First-principles data

ordered LiIn₀.₅Ga₀.₅O₂ (space group I4̄), at 3 GPa by HSE06+BSE -> refractive index at 589 nm with excitons 1.973
GaAl₂N₃ (space group I4̄m2), at 6 GPa by HSE06+BSE -> refractive index at 589 nm with excitons 2.307; vs experiment: GaAl2N3 (alloy, P63mc): refractive index = 2.174 (film, in the basal plane, prism coupling at 632.8 nm)
MgZrO₃ (space group R3̄c) by HSE06+BSE -> refractive index at 589 nm with excitons 2.138
ordered Sc₀.₅In₀.₂₅Ga₀.₂₅N (space group C2/m) by G0W0+BSE -> refractive index at 589 nm with excitons 2.949
Rb₂PdH₆ (space group Fm3̄m), at 3 GPa by HSE06+BSE -> refractive index at 589 nm with excitons 2.030
beta-Ga₂O₃ (space group C2/m) by G0W0+BSE -> refractive index at 589 nm with excitons 1.940; vs experiment: refractive index = 1.95 (β, at 589 nm)
CoC6N6H3 (space group P-31m) by HSE06+BSE -> refractive index at 589 nm with excitons 1.738